With r2SCAN+rVV10, we obtain for Pb2NpCl8 (space group C2/m) a hole effective density of states (Nv) at 300 K of 3.7e+20 per cm³, a spacing between the uppermost valence band and the next one of like spin of 0.00 eV and a depth of the opposite-spin valence-band top below the VBM of 0.69 eV.
Calculations on CuPtAl2 (space group Cmmm) (on the lattice of IrPtAl2) with PBEsol yield a N(E) within ~0.2 eV of E_F of 0.274 states/eV per atom, a mean Fermi speed of 8.135 10⁵ m/s, an intraband plasma frequency ω_p (isotropic average) of 6.653 eV and a bulk resistivity × MFP, directional mean of 10.85 10⁻¹⁶ Ω m².
Calculations on C15H19NO5 (space group P-1) with r2SCAN+rVV10 yield an electric field gradient V_zz at N of -2.64 ×10²¹ V/m², a η_Q(N) of 0.10, a N quadrupolar coupling constant C_Q (absolute value) of 1.30 MHz and a maximum nitrogen nuclear quadrupole resonance (NQR) frequency of 1.01 MHz.
With r2SCAN+rVV10, we obtain for Li3NdPm2Te6 (space group C2/m) an electron effective mass along a of 0.36 m0, a b-axis electron effective mass of 0.36 m0 and an out-of-plane (⊥ ab) electron effective mass m* of 0.44 m0.
With r2SCAN+rVV10, we obtain for Fm-3m Pd(111) on Pm-3m RuAl(111) an interface separation energy of 4.51 J/m2, a shortest interatomic distance across the interface of 2.32 Å and a contact potential of 0.67 eV.
With rev-vdW-DF2, we obtain for NbS (space group P-6m2) (+2% biaxial strain in the (10-10) plane) a volume per atom of 16.1 Å³/atom. In experiments on unstrained NbS (P-6m2), the volume is 15.55 Å³/atom (diffraction).
Calculations on glassy Sn0.05Ge0.22Sb0.14Se0.59 with r2SCAN+rVV10 (remark: a learned potential made the glass) yield a constant-volume specific heat (harmonic approximation, 500 K) of 0.287 J/g·K and a constant-volume specific heat (harmonic approximation, 600 K) of 0.288 J/g·K.
Calculations on CaAu4Si (space group Cmcm) with r²SCAN yield a color coordinate L* of 85, an a* value of -1, a b* value of 11 and a chroma C* of 12.
With r2SCAN+rVV10, we obtain for Ba3Bi2O (space group Pbam) a splitting of the top two valence bands of 0.00 eV.
Calculations on the amorphous SiO0.8N0.8/3C-SiC heterojunction with r2SCAN with hybrid band edges (remark: a learned potential made the glass; this method failed its lab check) yield a conduction-edge offset (SiO0.8N0.8 minus 3C-SiC) of 3.466 eV and a valence-edge offset (barrier for holes from 3C-SiC into SiO0.8N0.8) of 0.74 eV.
Calculations on Cs2NiF6 (space group Fm-3m) with HSE06 yield a volume per atom of 20.5 Å³/atom.
With r²SCAN, we obtain for Zn4V2O9 (space group P2_1) a minimum vanadium–oxygen bond distance d_min of 1.66 Å and a minimum zinc–oxygen bond distance d_min of 1.90 Å.